How well do first-principles methods describe KF (Fm-3m)?

Grüneisen parameter at 300 K
- calculated, r²SCAN, quasi-harmonic to first order: 1.52
- calculated, PBEsol: 1.587
- calculated, LDA: 1.515
- calculated, PBE: 1.623
- calculated, PET-OMAD-S (machine-learned potential): 1.713
- experiment: 1.45 (298.15 K, thermodynamic)
- experiment: 1.5
- experiment: 1.52 (NaCl structure, from thermal data)

Transverse speed of sound
- calculated, BEEF-vdW: 2.63 km/s
- calculated, PBE: 2.633 km/s
- calculated, rev-vdW-DF2: 2.69 km/s
- calculated, PW91: 2.708 km/s
- calculated, LDA: 2.75 km/s
- calculated, MACE-MPA-0+D3(BJ) (machine-learned potential): 2.707 km/s
- calculated, PBEsol: 2.659 km/s
- calculated, r²SCAN+D3: 2.68 km/s
- calculated, PBE+D3: 2.66 km/s
- calculated, PBE+D4: 2.646 km/s
- calculated, r2SCAN: 2.66 km/s
- calculated, SCAN: 2.64 km/s
- calculated, vdW-DF2: 2.76 km/s
- calculated, PET-OMAD-S (machine-learned potential): 2.636 km/s
- experiment: 2.549 km/s (rock salt, 300 K, Hill average of single-crystal constants, ultrasonic pulse)
- experiment: 2.571 km/s (rock salt, 295 K, Hill average of single-crystal constants, ultrasonic pulse)

Melting point
- calculated, r2SCAN: 1046 K
- experiment: 856 °C, or 1129 K
- experiment: 846 °C, or 1119 K
- experiment: 858 °C, or 1131 K (NaCl structure)
- experiment: 1130 K (evaluated literature value)

Bulk modulus
- calculated, PBEsol: 34.2 GPa
- calculated, r²SCAN+D4: 36.1 GPa
- calculated, rev-vdW-DF2: 33 GPa
- calculated, HSE06: 31.8 GPa
- calculated, PET-OMat, Reuss's bound at 300 K, on a structure that the potential relaxed and DFT didn't: 25.2 GPa
- calculated, r²SCAN+rVV10: 37.9 GPa
- calculated, r2SCAN: 35 GPa
- calculated, PBE0: 31.8 GPa
- calculated, MS2: 33.8 GPa
- calculated, LDA: 44.27 GPa
- calculated, SevenNet-0 (machine-learned potential): 25.33 GPa
- calculated, optB88-vdW: 35.2 GPa
- calculated, PBE: 29.54 GPa
- calculated, vdW-DF2: 34.3 GPa
- experiment: 30.5 GPa (rocksalt, 293 K)
- experiment: 31.8 GPa

Electronic dielectric constant
- calculated, r²SCANh: 1.9
- calculated, PBE: 1.96
- calculated, HSE06: 1.87
- calculated, PBEsol: 2.02
- calculated, r2SCAN: 1.94
- calculated, B3LYP: 1.87
- calculated, LDA: 2.097
- calculated, RPBE: 1.88
- calculated, r²SCAN, on the r²SCAN+rVV10 structure: 1.95
- calculated, r²SCAN with independent particles and G0W0's gap, on the r²SCAN structure: 1.83
- calculated, HSEsol: 1.91
- calculated, PBE0: 1.87
- calculated, PBE+D3(BJ): 1.985
- calculated, HSE06+D3: 1.91
- experiment: 1.85 (square of refractive index)
- experiment: 1.83
- experiment: 1.9 (square of refractive index)

Entropy at 300 K
- calculated, PBE: 68.98 J/(K mol KF)
- calculated, PBEsol: 66.48 J/(K mol KF)
- calculated, LDA: 61.94 J/(K mol KF)
- calculated, PET-OMAD-S (machine-learned potential): 68.26 J/(K mol KF)
- experiment: 66.6 J/(mol K) (standard entropy, 298.15 K, evaluated compilation)
- experiment: 66.57 J/(mol K) (standard entropy, 298 K)
- experiment: 66.55 J/(mol K) (standard entropy, 298 K)
- experiment: 67 J/(mol K) (standard entropy, cubic)

Volume
- calculated, r2SCAN: 18.79 Å³/atom
- calculated, RPBE: 21.75 Å³/atom
- calculated, LDA: 17.16 Å³/atom
- calculated, BLYP: 20.35 Å³/atom
- calculated, revPBE+D3: 19.79 Å³/atom
- calculated, HSEsol: 18.44 Å³/atom
- calculated, rSCAN: 18.53 Å³/atom
- calculated, PET-OMAD-S (machine-learned potential): 18.71 Å³/atom
- calculated, PET-OMat-S (machine-learned potential): 19.92 Å³/atom
- calculated, optB88-vdW: 18.85 Å³/atom
- calculated, HSE06: 19.34 Å³/atom
- calculated, PBE: 19.89 Å³/atom
- calculated, vdW-DF2: 19.61 Å³/atom
- calculated, PBEsol: 18.65 Å³/atom
- experiment: 19.11 Å³/atom (diffraction)

Band gap
- calculated, r2SCAN: 6.91 eV
- calculated, PBEsol: 6.15 eV
- calculated, SCAN: 6.90 eV
- calculated, LDA: 6.32 eV
- calculated, GW (G0W0@LDA): 10.18 eV
- calculated, GW (G0W0@r²SCAN): 10.66 eV
- calculated, r²SCANh: 7.93 eV
- calculated, GW (G0W0@PBE): 9.85 eV
- calculated, TASK: 10.07 eV
- calculated, PBE: 5.98 eV
- calculated, GW (G0W0@PBEsol): 9.87 eV
- calculated, HSE06: 8.26 eV
- calculated, PBE0: 9.01 eV
- calculated, r²SCAN+D3: 7.02 eV
- experiment: 10.8 eV
- experiment: 10.7 eV (rocksalt)
- experiment: 11.0 eV (rock-salt, approximate)

Longitudinal speed of sound
- calculated, vdW-DF3-opt2: 4.8 km/s
- calculated, PBEsol: 4.752 km/s
- calculated, r2SCAN: 4.82 km/s
- calculated, r²SCAN+rVV10: 4.89 km/s
- calculated, LDA: 5.097 km/s
- calculated, PW91: 4.685 km/s
- calculated, PBE: 4.631 km/s
- calculated, vdW-DF-cx: 4.58 km/s
- calculated, rVV10: 4.91 km/s
- calculated, SevenNet-0 (machine-learned potential): 4.214 km/s
- calculated, PBE+D4: 4.679 km/s
- calculated, vdW-DF2: 4.9 km/s
- calculated, revPBE+D3: 4.53 km/s
- calculated, BEEF-vdW: 4.55 km/s
- experiment: 4.63 km/s (NaCl structure, polycrystal, derived from elastic constants and density, VRH average)
- experiment: 4.641 km/s (298 K)
- experiment: 4.618 km/s (rock salt, 295 K, Hill average of single-crystal constants, ultrasonic pulse)
- experiment: 4.64 km/s (298 K)